Computed values

We ran r2SCAN+rVV10 on Ca(ClO$_4$)$_2$·4H$_2$O (space group P-1, #2) and found that its hole mass (at 7° from b) is 12 m_e. We ran SCAN+rVV10 on Mg2C (space group Fm-3m) (+2% uniaxial strain along [111]) and found that its volume is 13.2 Å³ per atom. We ran MACE-MPA-0 (machine-learned potential) on NbWCo8 (space group P4/m) and found that its volume is 11.8 Å³ per atom. When intermetallic SrMg$_2$Ga$_6$ (space group Immm, #71) is calculated with r²SCAN, the nearest neighbours (Ga–Ga) is 2.49 Å, the nearest neighbours (Mg–Ga) is 2.68 Å and the nearest neighbours (Sr–Ga) is 3.21 Å. We ran r2SCAN with HSE06 band edges on Mg on Sr's site in SrMgP3O2N5 (space group P21/c) and found that its unpaired electrons (charge 0) is 0.00 and its unpaired electrons (charge -1) is 1. We ran r²SCAN on intermetallic YAu$_2$Sn$_2$ (space group P2$_1$/m, #11) and found that its states at Fermi level with spin-orbit coupling is 0.29 per eV per atom. When C$_{18}$H$_{10}$Cl$_2$O$_2$S$_2$ (space group P-1, #2) (uniaxial [100] strain of +1.5%) is calculated with HSE06+D3, the theoretical band gap is 2.08 eV. As measured, unstrained C18H10Cl2O2S2 (P-1) has an optical gap of 2.08 eV (295 K, optical spectroscopy). When the lithium chromium vanadium oxide LiCrVO$_4$ (space group Imma, #74) is calculated with r2SCAN+U (remark: the magnetic order is undecided), the net moment is 0.00 μB per atom. We ran r2SCAN+rVV10 with HSE06 band edges on NaCl-type potassium iodide (100) contacted by cubic ruthenium aluminide (111), lattice match 2 (remark: this method failed a lab check: a barrier's change between two metals on one substrate) and found that its electron barrier is 1.29 eV and its hole barrier is 3.42 eV. We ran HSE06 on Rb4Li2BiSb (space group Amm2) (+1.5% uniaxial strain along [001]) (remark: without LO-TO splitting) and found that its top optical phonon is 419 cm⁻¹. We ran r²SCAN on the strontium magnesium manganese nitride SrMg$_2$MnN$_4$ (space group Pmn2$_1$, #31) and found that its quadrupole coupling size (Mg) is 5.71 MHz, its highest NQR line (Mg) is 1.65 MHz, its field gradient Vzz (Mn) is 6.01 ×10²¹ V/m², its field gradient's asymmetry (Mn) is 0.00, its quadrupole coupling size (Mn) is 47.9 MHz and its highest NQR line (Mn) is 14.4 MHz. When intermetallic MgGa$_2$ (space group R-3m, #166) is calculated with HSE06, the volume is 21.6 Å³ per atom. As measured, MgGa2 (P63/mmc) has a volume of 19.01 Å³/atom (diffraction). We ran LDA+U on NaFe$_2$IO$_6$ (space group R3, #146) and found that its net moment is 0.00 μB per atom. When a (0001)-oriented surface of Sc$_3$As$_2$S (space group P-3m1, #164) (top layer a half-occupied layer of S, then Sc) is calculated with r²SCAN, the outer atoms move out from slab middle (S) is -0.13 Å. When scheelite-type CaMoO4 (space group I41/a) is calculated with r²SCAN, the lattice thermal conductivity along a at 300 K by the Boltzmann equation in r2SCAN is 3.60 W/(m K), the lattice thermal conductivity along b at 300 K by the Boltzmann equation in r2SCAN is 3.60 W/(m K), the lattice thermal conductivity along c at 300 K by the Boltzmann equation in r2SCAN is 3.31 W/(m K), the free path beyond which half of the heat is carried at 300 K by the Boltzmann equation in r2SCAN is 12.6 nm, the mean lattice thermal conductivity with one isotope of each element at 300 K by the Boltzmann equation in r2SCAN is 3.54 W/(m K) and the share of the heat-carrying phonons' scattering that is by four-phonon collisions at 300 K by the Boltzmann equation in r2SCAN is 5.7 %. When it is measured, the thermal conductivity is 3.95 W/(m K) (in the basal plane, 295 K, quoted from Flournoy and Brixner 1965) and the thermal conductivity is 3.82 W/(m K) (along c, 295 K, quoted from Flournoy and Brixner 1965). We ran r²SCAN on Ba$_2$Sr(AsO$_4$)$_2$ (space group R-3m, #166) and found that its energy above hull is 9 meV/atom, its cohesive energy is 5.15 eV/atom and its density is 5.35 g/cm³. When Y$_2$GeO$_4$(CO$_3$) (space group P-1, #2) is calculated with HSE06, the electronic permittivity is 3.28, the refractive index is 1.81, the birefringence is 0.078, the reflectance below the gap is 0.083 and the electronic polarisability is 13.5 Å³ per formula unit. We ran TM on intermetallic ScAu$_2$AgGa$_2$ (space group P-3m1, #164) (constrained to the YAu$_2$AgGa$_2$ lattice) and found that its theoretical band gap is 0.00 eV. We ran HSE06 on Cs2BaThS4 (space group P2/m) and found that its theoretical band gap is 3.00 eV. We ran PET-OMAD-S (machine-learned potential) on BaMgAsBr (space group P4/nmm, #129) (under biaxial strain of +2% in the (110) plane, other dimensions fixed) and found that its lowest optical phonon at the zone centre (negative if imaginary) is 29.76 cm⁻¹. When Ga2UBr6 (space group P21/c) is calculated with r2SCAN+U shifted to the HSE06 gap, the refractive index at 589 nm (along b) is 2.06, the refractive index at 589 nm (at 16° from c) is 2.08 and the refractive index at 589 nm (at 15° from a) is 2.11. When AlGeTe (space group R-3m) (at 300 K) is calculated with r2SCAN+rVV10, the lattice thermal conductivity is 19 W/(m K), the isotopically pure lattice thermal conductivity is 22 W/(m K), the lattice thermal conductivity in 100 nm grains is 8.5 W/(m K), the lattice thermal diffusivity is 14 mm²/s, the isochoric heat capacity is 1.35 MJ/(m³ K) and the heat capacity weighted anharmonic linewidth percent of frequency is 0.40. When the tin ruthenium germanide SnRuGe (space group F-43m, #216) is calculated with PET-OMat-S (machine-learned potential), the longitudinal speed of sound in a polycrystal is 4.292 km/s, the transverse speed of sound in a polycrystal is 1.860 km/s and the elastic Debye temperature is 231.1 K. When Ca$_4$P$_2$Se (space group Fd-3m, #227) is calculated with r2SCAN+rVV10, the field gradient Vzz (Se) is 0.00 ×10²¹ V/m².